DFT results

| Compound | Symmetry | System | Theory | Remark | Result | measured |
|---|---|---|---|---|---|---|
| BaCo0.5Ni0.5O3 | P6_3/mmc, hexagonal | configurationally random alloy | r²SCAN+U | - | atomic volume 13 Å^3/atom | - |
| FeSi | Pm-3m | at 3 GPa | DFT (PBEsol) | - | elastic stiffness coefficient c44 115.8 GPa; ν_VRH 0.294; longitudinal wave velocity of the polycrystalline aggregate 8.067 km s⁻¹; isotropic aggregate VS 4.361 km s⁻¹; Debye temperature ΘD from the average sound velocity 670.6 K | FeSi (P213) at ambient pressure: Debye temperature 690 K (from elastic constants, ultrasonic elastic constants) |
| ZrTi5C3 | C2/m | - | r²SCAN with the coupling to phonons | - | r2SCAN Sommerfeld coefficient 17.46 mJ/(mol K²) | - |
| Fr2ThF6 | Immm | - | r2SCAN meta-GGA | - | conduction-band effective mass 0.46 m0 | - |
| LiCdAlTe3 | Cm | - | HSE06 hybrid DFT | - | conduction-band effective mass 0.21 m0 | - |
| Li9NSe3 | Pm-3m, cubic | - | DFT (PBEsol) | - | softest optical mode frequency at q = 0 (negative if unstable) 126.4 cm^-1; mean clamped-ion dielectric constant 5.014; average lattice thermal conductivity at 300 K 2.946 W/mK; orientation-averaged phonon thermal conductivity at 300 K for isotopically pure material 2.975 W/mK; static refractive index n(0) averaged over directions 2.239; birefringence (ne − no) 0.000 | - |
| PtN2S2 | C2/m | electrons | r²SCAN with spin–orbit coupling | - | thermoelectric power (TEP) at 300 K with doping of 1e+18 per cubic centimetre -727 uV/K; thermoelectric power (TEP) at 300 K with doping of 1e+19 per cubic centimetre -529 uV/K; thermoelectric power (TEP) at 300 K with doping of 1e+20 per cubic centimetre -334 uV/K; thermoelectric power (TEP) at 300 K with doping of 1e+21 per cubic centimetre -151 uV/K | - |
| HfRhBi | F-43m | - | r²SCAN with spin–orbit coupling | The undoped crystal's own electrons and holes change the coefficient by 10 μV/K or more up to 10¹⁸ per cm³ at 600 K and up to 10¹⁹ at 900 K, and the second set's often at heavier doping and lower temperature too. Those values hang on the gap, and on giving electrons and holes the same relaxation time. HSE06 gives these bands a gap of 0.76 eV | thermoelectric power of the undoped crystal at 300 K with density-of-states scattering -872 uV/K; thermoelectric power of the undoped crystal at 600 K with density-of-states scattering -433 uV/K; thermoelectric power of the undoped crystal at 900 K with density-of-states scattering -283 uV/K | - |
| SrMgGa2Si | Imm2 | - | r2SCAN meta-GGA | - | interband ε2 at 3 eV 19; interband ε2 at 5 eV 5.8 | - |
| In4CuNi | P4/mmm, tetragonal | - | HSE06 hybrid DFT | - | formation energy from the elements -0.1 eV atom⁻¹ | - |
| amorphous Sb15Te65S20 | - | - | r²SCAN+rVV10 | a learned potential made the glass; this method failed its lab check; its conductivities tend to be low | kAF (T = 100 K) 0.138 W/mK; kAF (T = 150 K) 0.143 W/mK; kAF (T = 200 K) 0.145 W/mK; kAF (T = 250 K) 0.146 W/mK; kAF (T = 400 K) 0.147 W/mK; kAF (T = 500 K) 0.147 W/mK | - |
| MoN | P6_3/mmc, hexagonal | - | r2SCAN meta-GGA | - | axial strain εa (%) at a volume strain of 1% 0.37; percentage change in lattice constant c for a volume change of 1% 0.26 | - |
| Rh(111) on ZnTiO3(0001) (ilmenite structure) | - | - | r²SCAN+rVV10 | this method failed a lab check: a work of adhesion's change between two substrates | W_sep 1.32 J/m2; work of adhesion (capped at twice the metal surface energy) 1.32 J/m2; wetting angle 120 degrees | - |
| AlRuFeSi | F-43m, cubic | - | r2SCAN meta-GGA | - | interband ε2 at 3 eV 14; interband ε2 at 5 eV 6.4 | - |
| CNGS (NbGa3Ca3Si2O14) | - | - | r2SCAN meta-GGA | - | formation energy from the elements -2.9 eV atom⁻¹ | - |
| NbSbTe | P4/nmm, tetragonal | - | HSE06 hybrid DFT | - | calculated band gap 0.0 eV | - |
| ordered Mg0.5Zn0.5O | P3m1, trigonal | Tm incorporated on the Zn sublattice (Tm(Zn)), Δμ at the growth limit of lowest defect ΔHf | r²SCAN with HSE06 band edges | - | defect formation energy at mid-gap 0.04 eV | - |
| SrCuVSe3 | P21/m | - | r2SCAN meta-GGA | - | logarithmic volume derivative of the magnetic moment 0.62; bulk modulus 53.6 GPa | - |
| FeF3 | C2/m, monoclinic | - | r²SCAN+U+rVV10 | - | ⟨V_Bader⟩(Fe) 7.4 Å3; ⟨V_Bader⟩(F) 15.0 Å3 | - |
| Mo2HfS8 | C2/m, monoclinic | - | r²SCAN+rVV10 | - | mean distance between the hafnium site and the 6 closest atoms 2.504 angstrom | - |
| Zn4SSe2Te | Pmm2, orthorhombic | - | HSE06 hybrid DFT | - | calculated band gap 2.0 eV | - |
| Ba3Sb2F | Cmcm, orthorhombic | - | r²SCAN+rVV10 | - | unscreened intraband plasma energy 2.33 eV; lowest of the three principal unscreened plasma energies 0.07 eV; lowest volume plasmon energy Ep 8.18 eV; solar energy absorption of an opaque layer 70 %; VLT (10 nm film) 54 %; hyperbolic window width 0.44 eV | - |
| Au3HgTa4Zr4 | I4mm, tetragonal | - | r2SCAN meta-GGA | - | softest optical mode frequency at q = 0 (negative if unstable) 59.29 cm^-1 | - |
| SnInP14 | Pnma, orthorhombic | Mössbauer hyperfine parameters of 119Sn | r2SCAN meta-GGA | - | Sn Mössbauer isomer shift with respect to CaSnO3 or SnO2 3.30 mm/s; Mössbauer quadrupole splitting of tin 1.55 mm/s; principal EFG component Vzz at the Sn site -18.6 ×10²¹ V/m²; EFG asymmetry (Sn) 0.17 | - |